First-principles data

Crystal	Space group	System	Theory	Remark	Result	expt.
Mg2TeSe	Cm	T = 300 K	r²SCAN+rVV10	-	wavenumber below which vibrational modes carry 50% of the heat current 38 cm^-1; wavenumber below which vibrational modes carry 90% of the heat current 84 cm^-1	-
Im-3m Fe(100) on F-43m AlSb(100), fit 2	-	-	r²SCAN+rVV10 with HSE06 band edges	this method failed a lab check: a barrier's change between two metals on one substrate	electron barrier height 1.28 eV; hole barrier height 0.271 eV	-
MoPt2-type VPt2	Immm	(001) in-plane biaxial strain of +2%	MEAM (force field)	without LO-TO splitting	highest-frequency Γ mode without LO–TO splitting 361 cm^-1	-
ZrTiSe4	P2/m	substitutional chlorine impurity at the selenium site (next to 1 Ti and 2 Zr), site fraction 1/16	r²SCAN+D3(BJ)	-	D(E) averaged from about 0.4 eV below to about 0.4 eV above EF 0.367 states/eV per atom	-
pyrite-type GeN2	-	-	hybrid DFT (HSE06)	-	calculated widest band gap in the vicinity of the Fermi level 3.898 eV; calculated energy of the lowest unoccupied state relative to the highest occupied state 3.898 eV	-
Zr3ZnAl2	P4/mmm	-	DFT (r2SCAN)	-	mean Bader charge on zirconium atoms 0.84 e; mean Bader charge on zinc atoms -0.98 e; mean Bader charge on aluminum atoms -0.78 e	-
ThRhSi3	I4mm	-	PBEsol + SOC	-	total e–ph coupling constant 0.37; relative contribution of the three lowest phonon branches to λ 24 %; Tc 0.17 K; Tc (anisotropic) 0.18 K; Tc^McMillan 0.21 K; Allen–Dynes Tc 0.21 K	superconducting temperature = 1.76 K (tI10)
amorphous Si56N44 (mass density 2.384 g cm⁻³)	-	-	r²SCAN with HSE06's shift	a learned potential made the glass; this method failed a lab check: refractive index	real part of the refractive index at 633 nm 2.691	-
C6H4CuN2O10	C2/c	-	r²SCAN+rVV10	-	single-crystal elastic constant C11 67.3 GPa; single-crystal elastic constant C12 19.7 GPa; single-crystal elastic constant C13 19.2 GPa; single-crystal elastic constant C22 25.3 GPa; single-crystal elastic constant C23 22.4 GPa; single-crystal elastic constant C33 70.2 GPa	-
Sr2Pd4AuGa3	P-4m2	-	DFT (r2SCAN)	-	⟨V_Bader⟩(Sr) 18.4 Å^3; ⟨V_Bader⟩(Pd) 22.7 Å^3; ⟨V_Bader⟩(Au) 23.9 Å^3; ⟨V_Bader⟩(Ga) 17.1 Å^3	-
Nd2CuO4	I4/mmm	-	DFT (r2SCAN)	-	ΔHf -2.80 eV per atom	-
La2InGe2(110) surface	P4/mbm	top layer La, then 2 In	DFT (r2SCAN)	-	work function 2.78 eV	-
Tl2PbSnF6	P1	-	DFT (r2SCAN)	-	E above hull 25 meV atom⁻¹; atomization energy per atom 3.79 eV per atom; mass density 7.00 g cm⁻³; formation energy with SOC -2.165 eV per atom	-
K3TcO5	P3121	-	DFT (r2SCAN)	-	electron effective mass in the ab plane 3.1 mₑ	-
Zr3O	R-3c	-	r²SCAN+rVV10	-	elongation ratio of the Wulff shape 1.06; ECS flatness 1; weighted surface energy γ̄ (Wulff shape) 2.113 J/m^2; formation energy at a particle size of 5 nm -1.262 eV per atom; equilibrium morphology sphericity 0.96	-
CdZn7Se8(100) surface	F-43m	top layer half a plane of Zn, then 4 Se, from the bulk band edges	hybrid DFT (HSE06)	-	E_vac − E_VBM 5.92 eV	-
TbAuAl	Pnma	-	DFT (r2SCAN)	-	total DOS at the Fermi energy calculated with SOC 0.53 per eV per atom	-
CuH4P2O6	P21/c	-	DFT (r2SCAN)	-	single-crystal elastic constant C46 -5.2 GPa	-
CaAu6Zn	P4/mmm	-	DFT (r2SCAN)	-	Im ε_inter at ħω = 0.5 eV 56; Im ε_inter at ħω = 0.75 eV 58; Im ε_inter at ħω = 1 eV 52; Im ε_inter at ħω = 1.25 eV 26; Im ε_inter at ħω = 1.5 eV 24; Im ε_inter at ħω = 2 eV 11	-
NbS	P-6m2	-	DFT (PBEsol)	-	atomic volume 15.2 Å³ per atom	volume = 15.55 Å³/atom (diffraction)
La6AuZn2	Fmmm	-	DFT (r2SCAN)	-	La-5d N(EF) per eV per La atom 0.92; La-4f N(EF) per eV per La atom 0.096; Au-5d N(EF) per eV per Au atom 0.14; Zn-3d N(EF) per eV per Zn atom 0.013	-
YAgAu2	Pmmn	-	DFT (r2SCAN)	metallic, and in good metals electrons carry most of the heat	ratio of bulk modulus to shear modulus 5.28; longitudinal sound velocity vL 3.22 km/s; shear wave velocity 1.25 km/s; vm 1.42 km/s; T_Debye 156 K; theoretical minimum κL 0.43 W/(m·K)	-
EuAu5Ga	I-4m2	-	DFT (r2SCAN)	-	total DOS at the Fermi energy calculated with SOC 0.62 per eV per atom	-
AgCdF6	P-1	-	DFT (r2SCAN)	-	energy separation to the next valence band of the same spin 0.85 eV	-